DFT results

According to r2SCAN meta-GGA, Li5Zn2Al2 (#164) has a magnitude of the Al quadrupole coupling constant of 1.80 MHz and a highest-frequency Al NQR line of 0.539 MHz.
According to r2SCAN with HSE06 band edges, O vacancy in perovskite YGaO3 (Pnma) (site 8d at 0.2 0.55 0.7) (remark: further charges may be stable) has a (2+/+) CTL above the VBM of 3.43 eV, a (2+/+) CTL below the CBM of 2.38 eV, a (+/0) CTL above the VBM of 3.63 eV, a (+/0) CTL below the CBM of 2.19 eV, a (0/2−) CTL above the VBM of 5.36 eV and a (0/2−) CTL below the CBM of 0.46 eV.
According to r2SCAN shifted to the HSE06 gap, La2Cu2O5 (Pbam) has a direct absorption onset at α = 1 μm⁻¹ of 3.27 eV, a calculated onset–gap separation (E_onset − E_gap) of 0.19 eV, a direct absorption onset at α = 10 μm⁻¹ of 3.37 eV, a direct-transition absorption coefficient α(589 nm) of 0.00 per μm and a photovoltaic efficiency limit of a 0.5 μm film from direct optical transitions of 2.3 %.
At the r2SCAN+rVV10 and r2SCAN level, BaC2S2O6F6 (#15) shows an electron Fröhlich coupling constant of 7.77, a Fröhlich electron-phonon coupling parameter for holes of 18.8 and an average LO phonon energy of 36 meV.
According to r2SCAN meta-GGA, PbGa2O4 (#40) has a largest thickness-shear coupling k² of 5.3 %, a maximum effective transverse piezoelectric coefficient e_31,f of 0.56 C/m² and a largest energy harvesting figure of merit e_31,f²/ε of 2.9 GPa.
According to r2SCAN meta-GGA, Ti6ZnGa2 (#12) has a product of resistivity and electron mean free path along the least favourable axis of 49.5 ×10⁻¹⁶ Ω m².
According to HSE06 hybrid DFT, MnIBr (P21/c) has a calculated single-layer band gap of 3.62 eV.
At the r2SCAN meta-GGA level, YMgRu (#189) shows a Drude plasma frequency of 2.89 eV, a square root of the mean-square Fermi velocity of 3.35 ×10⁵ m/s, an electrical resistivity times electron MFP of 20.5 ×10⁻¹⁶ Ω m², a plasma frequency along the direction where it is lowest of 2.74 eV, a maximum plasma frequency of 3.16 eV and a ρλ product along the best axis of 17.7 ×10⁻¹⁶ Ω m².
At the rev-vdW-DF2 level, Cd2Al (#189) (remark: doubtful) shows a density of states N(E) averaged over approximately E_F ± 0.2 eV of 0.375 states/eV per atom.
At the HSE06 hybrid DFT level, BaZrF6 (#67) shows a calculated VBM–CBM gap of 8.7 eV.
According to r2SCAN+rVV10 and r2SCAN, BiAuS2 (R-3m) has a wavenumber of the most intense infrared band of 176 cm⁻¹, a maximum IR mode intensity of 966 km/mol, an IR intensity summed over all modes of 1329 km/mol and a highest polar longitudinal optical phonon frequency of 383 cm⁻¹.
According to HSE06+SOC, the interface of In0.1875Al0.5625Ga0.25N with GaN on a (0001) GaN substrate has a conduction band offset (GaN relative to In0.1875Al0.5625Ga0.25N) of -0.108 eV, a calculated band gap E_g of In0.1875Al0.5625Ga0.25N of 3.516 eV and a calculated band gap E_g of GaN of 3.223 eV.
At the r2SCAN with HSE06 band edges level, the point defect C_O in Ca4P6O19 (#2) (Wyckoff 2i, at 0.39 0.73 0.72 in direct coordinates) shows a (2+/+) CTL above the VBM of 2.25 eV, a (2+/+) CTL below the CBM of 5.18 eV, a (+/0) CTL above the VBM of 2.64 eV, a (+/0) CTL below the CBM of 4.80 eV, a (0/−) CTL above the VBM of 2.98 eV and a (0/−) CTL below the CBM of 4.46 eV.
At the PBEsol+DMFT at 600 K with a fixed double counting level, Fe3B2 (P4/mbm) shows a magnetic-ion character at the poorer band edge in DMFT, set to 0 if gapless or if a wide band determines the gap of 0.00 % and a mean persistent Fe moment (DMFT) of 1.20 μ_B.
According to r2SCAN meta-GGA, Y2NiAg (P21/m) has a bandwidth of hyperbolic dispersion of 0.00 eV and a ⟨ε_2^inter⟩ (800–2500 nm) of 37.
According to r2SCAN meta-GGA, Sr2AlSbO5 (#29) has a magnetic moment per atom of 0.0 μB per atom.
At the r2SCAN meta-GGA level, an Y_Zr-Ta_Hf pair in ordered Hf0.5Zr0.5O2 (#7) (ordered mixed crystal) shows a metastable (−/2−) CTL above the VBM of 4.46 eV.
At the r2SCAN meta-GGA level, Sc2Cu4ZnGa3 (#115) (remark: elastically unstable) shows a C11 of 71.5 GPa, a C12 of 137 GPa, a C13 of 110 GPa, a C33 of 129 GPa, a C44 of 43.7 GPa and a C66 of 51.6 GPa.
At the r2SCAN+rVV10 level, C18H12Br2 (#14) shows an n-type DOS effective mass of 3.2 m_0, an effective density of states in the conduction band at 300 K of 1.5e+20 cm^-3, an energy separation to the next conduction band of 0.00 eV, a m_h* of 4.6 m_0, a valence-band density-of-states effective mass of 5.5 m_0 and an effective density of states in the valence band at 300 K of 3.3e+20 cm^-3.
At the HSE06 hybrid DFT level, I-42d CuInTe2(103) on I-42d AgAlTe2(103), fit 2 (remark: not checked against measurements) shows a valence band offset (CuInTe2 relative to AgAlTe2) of 0.46 eV and a conduction band offset (CuInTe2 relative to AgAlTe2) of -0.67 eV.
At the rev-vdW-DF2 level, ZrSe2 (#166) (using the TiSe2 cell parameters) shows a density of states N(E) averaged over approximately E_F ± 0.2 eV of 0.239 states/eV per atom and a mean Fermi speed of 5.539 10⁵ m/s.
When AgCrS2 (R3m) is measured, the ordered moment is 2.66 μB (for Cr, at 1.5 K, by neutron diffraction, on a powder). At the r2SCAN meta-GGA level, AgCrS2 (#186) shows a maximum local magnetic moment of 2.77 μ_B, a net magnetization of 0.00 T and an E(lowest non-FM order) − E(FM) of -4 meV per magnetic atom.
At the r2SCAN meta-GGA level, TmCo2Ge2 (#139) shows a volume of 15 Å³ per atom.
Experiment gives BiSI (Pnma) a formation enthalpy of -121.7 kJ/mol, or -0.4204 eV/atom (powder, 298 K, EMF of concentration cells). At the PBE+D3 level, demicheleite-(I) (BiSI) shows a formation enthalpy of -0.5 eV atom⁻¹.